First-principles data

B1 hafnium nitride
functional: PBE
volume: 11.5 A^3/atom
observed: volume = 11.53 Å³/atom (diffraction)

Ga₆AsP₂Sb₃ in P31m
functional: PBE
volume: 25.8 A^3/atom

Cu in Fm-3m
functional: PBE
volume: 11.9 A^3/atom
observed: volume = 11.60 Å³/atom (diffraction)

La₃Pt₇Al₂ intermetallic in R3̄m
functional: PBE
volume: 19.4 A^3/atom

beta-strontium bromide
functional: PW91
volume: 34.4 A^3/atom
observed: SrBr2 (P4/n): volume = 32.22 Å³/atom (diffraction)

lithium oxybromide (Li₃OBr) in Cmcm
functional: r2SCAN
volume: 13.8 A^3/atom
observed: Li3OBr (Pm-3m): volume = 13.35 Å³/atom (diffraction)

Gd₄PtGa₁₂ intermetallic in Im3̄m
functional: r2SCAN
volume: 18.8 A^3/atom

ScInN2 in P3m1, +1.2% biaxial strain in the (0001) plane
functional: PBEsol
volume: 14.8 A^3/atom

CaCu5-type YCu₅ in P6/mmm
functional: r2SCAN
volume: 14.6 A^3/atom
observed: volume = 14.76 Å³/atom (diffraction)

NaGeCl₃ in P2₁2₁2₁
functional: r²SCAN+rVV10
volume: 25.0 A^3/atom

PrSmThAl₄ intermetallic in Pmmn
functional: r2SCAN
volume: 25.9 A^3/atom

CaBeB₂O₅ in I4̄
functional: r2SCAN
volume: 14.0 A^3/atom
observed: CaBeB2O5 (P21/c): volume = 9.16 Å³/atom (diffraction)

NaCaPt2P2 in P-6m2
functional: PBEsol
volume: 19.6 A^3/atom

radium barium copper arsenide (RaBaCu₄As₄) in Cmmm
functional: r2SCAN
volume: 21.5 A^3/atom

Cs₂SiP₂ in Ibam
functional: r2SCAN
volume: 33.4 A^3/atom
observed: volume = 32.66 Å³/atom (diffraction)

silver orthoborate (Ag₃BO₃) in R32, -2.4% [0001] uniaxial strain
functional: r2SCAN
volume: 13.2 A^3/atom
observed: unstrained Ag3BO3 (R32): volume = 13.59 Å³/atom (diffraction)

strontium nitride iodide (Sr₂NI) in R3̄m
functional: PET-OMat-S+D3(BJ) (machine-learned potential)
volume: 26.4 A^3/atom
observed: volume = 26.83 Å³/atom (diffraction)

Nb₂Br₇F₃ in C2
functional: r²SCAN+rVV10
volume: 28.2 A^3/atom

RbKCoO3 in P21/m
functional: r²SCAN+U
volume: 18.9 A^3/atom

B2 MgAg, at p = 5 GPa
functional: PBE+D4
volume: 16.8 A^3/atom
observed: MgAg (Pm-3m) at ambient pressure: volume = 18.16 Å³/atom (diffraction)

AgAl₃ intermetallic in I4/mmm
functional: PBEsol
volume: 16.4 A^3/atom

lanthanum sulfide (La₂S₃) in Cmc2₁
functional: r²SCAN+rVV10
volume: 25.4 A^3/atom
observed: La2S3 (Pnma): volume = 25.78 Å³/atom (diffraction)

lithium tin fluoride (LiSnF₃) in R3m
functional: rev-vdW-DF2
volume: 13.5 A^3/atom

Mo3P in I-42m
functional: r2SCAN
volume: 14.4 A^3/atom
observed: volume = 14.46 Å³/atom (173 K, diffraction)